{"compound": "InSnSb2", "space_group": "Cmmm", "system": "on the lattice of AuSnSb2", "method": "HSE06", "remark": "without LO-TO splitting", "highest optical phonon frequency at Γ [cm^-1]": 149}
{"compound": "Fe7Si", "space_group": "I4/mmm", "method": "PET-OMat-S (machine-learned potential)", "remark": "without LO-TO splitting", "highest optical phonon frequency at Γ [cm^-1]": 338}
{"compound": "WMnAs", "space_group": "P4/nmm", "method": "PET-OMat-S (machine-learned potential)", "remark": "not the ground state; without LO-TO splitting", "highest optical phonon frequency at Γ [cm^-1]": 239}
{"compound": "n = 2 Ruddlesden–Popper Sr3Ti2O7", "system": "-0.8% biaxial strain in the (001) plane", "method": "PBEsol", "remark": "without LO-TO splitting", "highest optical phonon frequency at Γ [cm^-1]": 674}
{"compound": "C5H5NO3", "space_group": "Pnma", "method": "SevenNet-0+D3(BJ) (machine-learned potential)", "remark": "without LO-TO splitting", "highest optical phonon frequency at Γ [cm^-1]": 3262}
{"compound": "T2-MgAl2C2", "method": "r2SCAN", "remark": "without LO-TO splitting", "highest optical phonon frequency at Γ [cm^-1]": 659}
{"compound": "RuCu2Al2", "space_group": "Cm", "method": "PBEsol", "remark": "without LO-TO splitting", "highest optical phonon frequency at Γ [cm^-1]": 371}
{"compound": "Ti3AgGa2", "space_group": "P4/mmm", "method": "PBEsol", "remark": "without LO-TO splitting", "highest optical phonon frequency at Γ [cm^-1]": 269}
{"compound": "InVMo2O8", "space_group": "P-3m1", "method": "r²SCAN+U", "remark": "has imaginary modes; without LO-TO splitting", "highest optical phonon frequency at Γ [cm^-1]": 957}
{"compound": "AgCu", "space_group": "Pm-3m", "method": "MACE-MPA-0 (machine-learned potential)", "remark": "without LO-TO splitting", "highest optical phonon frequency at Γ [cm^-1]": 172}
{"compound": "CoNi2Ga3", "space_group": "P4/mmm", "system": "at 4 GPa", "method": "PBEsol", "remark": "without LO-TO splitting", "highest optical phonon frequency at Γ [cm^-1]": 248}
{"compound": "H3SBr", "space_group": "R3m", "method": "PBEsol+D4", "remark": "without LO-TO splitting", "highest optical phonon frequency at Γ [cm^-1]": 2050}
{"compound": "RbCdP", "space_group": "P63/mmc", "system": "on the lattice of KCdP", "method": "HSE06", "remark": "without LO-TO splitting", "highest optical phonon frequency at Γ [cm^-1]": 284}
{"compound": "carbon dioxide (CO2)", "space_group": "R-3c", "system": "at 3 GPa", "method": "r²SCAN+D3(BJ)", "remark": "without LO-TO splitting", "highest optical phonon frequency at Γ [cm^-1]": 2427, "lab value": "CO2 (alpha-CO2 (cubic), Pa-3): highest zone-centre phonon = 2344 cm⁻¹ (film, 65 K, infrared transmission spectroscopy)"}
{"compound": "Ga3AlN4", "space_group": "R3m", "system": "+1.6% uniaxial strain along [11-20], other dimensions held", "method": "r2SCAN", "remark": "without LO-TO splitting", "highest optical phonon frequency at Γ [cm^-1]": 775}
{"compound": "MoN", "space_group": "P63/mmc", "system": "-2.4% biaxial strain in the (11-20) plane", "method": "PBEsol", "remark": "without LO-TO splitting", "highest optical phonon frequency at Γ [cm^-1]": 662}